DFT results

monoclinic Ba2Co(BO3)2 (space group C2/m) by r²SCAN+U -> electric field gradient V_zz at Co 8.79 ×10²¹ V/m², EFG asymmetry parameter η at the Co site 0.82, size of the Co NMR quadrupolar coupling C_Q 89.3 MHz, highest Co NQR frequency 17.8 MHz
monoclinic Hg3SbI3 (space group Pm) by r²SCAN+rVV10 -> electric field gradient V_zz at Sb -9.42 ×10²¹ V/m², EFG asymmetry parameter η at the Sb site 0.98, size of the Sb NMR quadrupolar coupling C_Q 124 MHz, highest Sb NQR frequency 32.8 MHz
monoclinic CrI2 (space group C2/m) by r²SCAN+U+rVV10 -> electric field gradient V_zz at Cr -4.65 ×10²¹ V/m², EFG asymmetry parameter η at the Cr site 0.01, size of the Cr NMR quadrupolar coupling C_Q 16.9 MHz, highest Cr NQR frequency 8.43 MHz, electric field gradient V_zz at I -19.1 ×10²¹ V/m², EFG asymmetry parameter η at the I site 0.35
ZrWMoO8 (space group P3m1) by r²SCAN+rVV10 -> electric field gradient V_zz at Mo 2.57 ×10²¹ V/m², EFG asymmetry parameter η at the Mo site 0.00, size of the Mo NMR quadrupolar coupling C_Q 1.37 MHz, highest Mo NQR frequency 0.411 MHz
tetragonal CaCdFeF6 (space group P42nm) by r²SCAN+U -> electric field gradient V_zz at Ca 2.71 ×10²¹ V/m², EFG asymmetry parameter η at the Ca site 0.21, size of the Ca NMR quadrupolar coupling C_Q 2.68 MHz, highest Ca NQR frequency 0.571 MHz, electric field gradient V_zz at Cd 6.37 ×10²¹ V/m², EFG asymmetry parameter η at the Cd site 0.34
HgCdZnF6 (space group P-31c) by r²SCAN -> electric field gradient V_zz at Cd 3.29 ×10²¹ V/m², EFG asymmetry parameter η at the Cd site 0.00, electric field gradient V_zz at Zn 1.09 ×10²¹ V/m², EFG asymmetry parameter η at the Zn site 0.00, size of the Zn NMR quadrupolar coupling C_Q 3.22 MHz, highest Zn NQR frequency 0.965 MHz
triclinic RbPdHBr6 (space group P-1) by r²SCAN+rVV10 -> electric field gradient V_zz at Rb -2.07 ×10²¹ V/m², EFG asymmetry parameter η at the Rb site 0.41, size of the Rb NMR quadrupolar coupling C_Q 6.70 MHz, highest Rb NQR frequency 3.44 MHz, electric field gradient V_zz at H 0.47 ×10²¹ V/m², EFG asymmetry parameter η at the H site 0.28
tetragonal Sc5IrPt2In2 (space group P4/mbm) by r²SCAN -> electric field gradient V_zz at In -4.96 ×10²¹ V/m², EFG asymmetry parameter η at the In site 0.05, size of the In NMR quadrupolar coupling C_Q 92.6 MHz, highest In NQR frequency 15.4 MHz
orthorhombic SrAg6Al6 (space group Immm) by r²SCAN -> electric field gradient V_zz at Sr 0.90 ×10²¹ V/m², EFG asymmetry parameter η at the Sr site 0.05, size of the Sr NMR quadrupolar coupling C_Q 6.63 MHz, highest Sr NQR frequency 1.10 MHz
tetragonal ZnO (space group I4/m) by r²SCAN -> electric field gradient V_zz at Zn 6.88 ×10²¹ V/m², EFG asymmetry parameter η at the Zn site 0.83, size of the Zn NMR quadrupolar coupling C_Q 20.3 MHz, highest Zn NQR frequency 5.52 MHz, electric field gradient V_zz at O 2.43 ×10²¹ V/m², EFG asymmetry parameter η at the O site 0.67 [experiment: ZnO (P63mc): quadrupole coupling 2.406 MHz (for Zn, for ⁶⁷Zn, at 296 K, by nuclear magnetic resonance, on a single crystal)]
tetragonal SrPd2SnBi (space group P4/nmm) by r²SCAN -> electric field gradient V_zz at Sr 0.42 ×10²¹ V/m², EFG asymmetry parameter η at the Sr site 0.00, size of the Sr NMR quadrupolar coupling C_Q 3.08 MHz, highest Sr NQR frequency 0.513 MHz, electric field gradient V_zz at Sn -11.3 ×10²¹ V/m², EFG asymmetry parameter η at the Sn site 0.00
orthorhombic LiNdTi2O6 (space group Pmc21) by r²SCAN -> electric field gradient V_zz at Li -0.128 ×10²¹ V/m², EFG asymmetry parameter η at the Li site 0.65, size of the Li NMR quadrupolar coupling C_Q 0.124 MHz, highest Li NQR frequency 0.066 MHz, electric field gradient V_zz at Ti 2.68 ×10²¹ V/m², EFG asymmetry parameter η at the Ti site 0.39
La5O4(SeO3)2Cl3 (space group C2/m) by r²SCAN -> electric field gradient V_zz at Se -36.5 ×10²¹ V/m², EFG asymmetry parameter η at the Se site 0.10
cubic WCr2 (space group Fd-3m) by r²SCAN -> electric field gradient V_zz at W 0.00 ×10²¹ V/m², electric field gradient V_zz at Cr -2.05 ×10²¹ V/m², EFG asymmetry parameter η at the Cr site 0.00, size of the Cr NMR quadrupolar coupling C_Q 7.44 MHz, highest Cr NQR frequency 3.72 MHz
AgMn2InS4 (space group I-42m) by r²SCAN -> electric field gradient V_zz at Ag 0.29 ×10²¹ V/m², EFG asymmetry parameter η at the Ag site 0.00, electric field gradient V_zz at Mn 1.22 ×10²¹ V/m², EFG asymmetry parameter η at the Mn site 0.00, size of the Mn NMR quadrupolar coupling C_Q 9.72 MHz, highest Mn NQR frequency 2.92 MHz
Cs2K2RuO4 (space group C2/m) by r²SCAN -> electric field gradient V_zz at O -1.98 ×10²¹ V/m², EFG asymmetry parameter η at the O site 0.30, size of the O NMR quadrupolar coupling C_Q 1.23 MHz, highest O NQR frequency 0.361 MHz